The ionization potential of beryllium is 9.32 eV.

The ionization potential of rhenium is 7.83 eV.

Scandium's ionization potential is 6.56 eV.

The measured ionization potential of potassium is 4.34 eV.

The measured ionization potential of tellurium is 9.01 eV.

In the gas phase, copper has an ionization potential of 7.73 eV as a free atom.